Computed values

compound; symmetry; system; observed; theory; remark; V/N [Å3/atom]
Al2Ga2NP3; #8; -; -; DFT-r2SCAN; -; 17
manganese iron silicide MnFe6Si; #65; -; -; DFT-r2SCAN; -; 12
titanium manganese silicide Ti4Mn2Si5; #72; -; -; DFT-r2SCAN; -; 14
beta-Zn2P2O7; #12; -; Zn2P2O7 (C2/c): volume 10.96 Å³/atom (diffraction); DFT-HSE06; -; 11
La-Rh-Zn compound La2RhZn5; #63; -; -; DFT-r2SCAN; -; 20
Fe-Co-Mn compound Fe3CoMn2; #12; +0.8% (001) biaxial strain; -; DFT-PBEsol; doubtful; 10
C11H23FeN2SSi2; P-1; -; -; r2SCAN+rVV10; -; 10
Ga4B3As7; #160; +1% (0001) biaxial strain; -; DFT-HSE06; -; 19
strontium magnesium silicide SrMg3Si3; #63; -; -; DFT-r2SCAN; -; 22
Ta-Ni-Al compound Ta2NiAl; #99; -; -; DFT-r2SCAN; -; 15
Cs2Pr2PaS6; C2/m; -; -; r2SCAN+rVV10; -; 33
iron boride Fe3B; #62; +1% (010) biaxial strain; -; PET-OMat-S (machine-learned potential); -; 10
CoTeO3; Pnma; -; -; MACE-MPA-0 (machine-learned potential); not the ground state; 13
NaGeSb; #160; -; -; vdW-DF; -; 30
lithium titanium oxide Li8Ti4O11; #1; -; -; DFT-r2SCAN; -; 9
Cu2PbSeS2; Cc; -; -; PET-OMAD-S (machine-learned potential); -; 22
Mn-Fe-Pt compound Mn4FePt3; #47; -; -; SevenNet-l3i5 (machine-learned potential); doubtful: it relaxed to a cell whose proportions differ from the given one's by over 8%; 14
Co2Pd3Fe; Pmm2; -; -; AM05; -; 13
SrCa5Mn4Ga2O16; Pm; -; -; r2SCAN+U; -; 12
W-Ru-Al compound WRu4Al3; #123; -; -; DFT-PBEsol; -; 14
Ba2WRe2O12; P21; -; -; DFT-r2SCAN; -; 22
SrNbNO2; P4/mmm; -; -; PET-MAD-S 1.6 (machine-learned potential); -; 13
UCdO4; Cmmm; +0.8% uniaxial strain along [001]; unstrained UCdO4 (Cmmm): volume 14.09 Å³/atom (diffraction); BEEF-vdW; -; 15
barium silver zirconium fluoride BaAgZrF7; #62; -; -; DFT-r2SCAN; -; 15